Computed values

| Crystal | Space group | System | Functional | Remark | Calculated band gap E$_{g}$ [eV] | experiment |
|---|---|---|---|---|---|---|
| LiBa4SbTe3 | P3m1 | - | HSE | - | 1.59 | - |
| potassium sodalite (Al$_{3}$ClK$_{4}$O$_{12}$Si$_{3}$) | - | - | HSE | - | 6.30 | - |
| Cs$_{2}$PbS$_{4}$Sn$_{2}$ | C2/m | - | r²SCAN+rVV10 | - | 1.01 | - |
| IInO$_{6}$Ra | P312 | - | HSE | - | 4.02 | - |
| NbCr3C4 | Pm-3m | -3% biaxial strain in the (001) plane, other dimensions held | r²SCAN | - | 0.00 | - |
| Cu$_{7}$Pd$_{2}$Sn$_{3}$ | Imm2 | on the lattice of Ni2Cu7Sn3 | DFT-LDA | - | 0.00 | - |
| MoNaO$_{8}$PuS | I$\bar{4}$ | - | HSE | - | 2.79 | - |
| Ba$_{3}$S$_{2}$Se | P$\bar{3}$m1 | - | WC | - | 1.85 | - |
| NaAgBeSiS4 | I-4 | - | r²SCAN | - | 2.81 | - |
| CdSr$_{5}$ | P4/mmm | - | DFT-LDA | - | 0.00 | - |
| Al$_{3}$Ga$_{2}$I$_{9}$Se | R$\bar{3}$ | - | HSE | - | 4.05 | - |
| InSiTe$_{3}$ | P$\bar{3}$1m | +0.5% biaxial strain in the (0001) plane | DFT-LDA | - | 0.36 | - |
| C$_{6}$H$_{9}$Br$_{2}$IN$_{2}$ | P$\bar{1}$ | - | HSE | - | 3.00 | - |
| Gd2PCl2 | P-3m1 | - | HSE | - | 0.00 | - |
| BaCl$_{8}$Fe$_{2}$Rb | C2/m | - | HSE | - | 0.00 | - |
| Ge$_{4}$Hf$_{3}$Sb$_{4}$Zr | I4mm | - | DFT-LDA | - | 0.00 | - |
| Ba$_{2}$CuN$_{2}$ | I4/mmm | on the lattice of Ca2CuN2 | GGA-PBEsol | - | 0.00 | - |
| C22H27Cl2NSn | C2 | - | HSE | - | 5.26 | - |
| BaSm₂PdO₅ | P4/mbm | - | HSE | 4f levels left out | 4.03 | - |
| CsF$_{6}$I | R$\bar{3}$ | - | HSE | - | 5.43 | - |
| CO2 | P6222 | - | HSE12s | - | 9.21 | - |
| Li$_{2}$N$_{2}$Zr | P$\bar{3}$m1 | - | r²SCAN | - | 2.12 | - |
| TeTl$_{2}$ | P$\bar{3}$m1 | - | MS2 | - | 0.00 | - |
| AlPSiSr$_{2}$ | P2$_{1}$/m | - | HSE | - | 0.73 | - |
| N | P$\bar{1}$ | at 3 GPa | B3PW91 | - | 8.57 | N2 (Pa-3): optical gap = 8.5 eV (film, 6 K, VUV absorption) |
| AsBi | R3m | - | HSE | - | 0.00 | - |
| BaMn$_{2}$O$_{7}$Si$_{2}$ | C2/c | - | HSE | - | 4.11 | - |
| GaGeMn | P4/nmm | +0.75% shear strain between [110] and [001] | DFT-LDA | - | 0.00 | - |
| Ge$_{5}$Sn | P3m1 | - | HSE | - | 0.00 | - |
| chalcopyrite CdSb$_{2}$Si | - | - | G0W0 with spin-orbit coupling | - | 0.79 | - |
| V0.25Pd0.75F3 | C2/c | random alloy | HSE | - | 1.17 | - |
| AgClCsNaSe | Cmc2$_{1}$ | - | r²SCAN+rVV10 | - | 0.89 | - |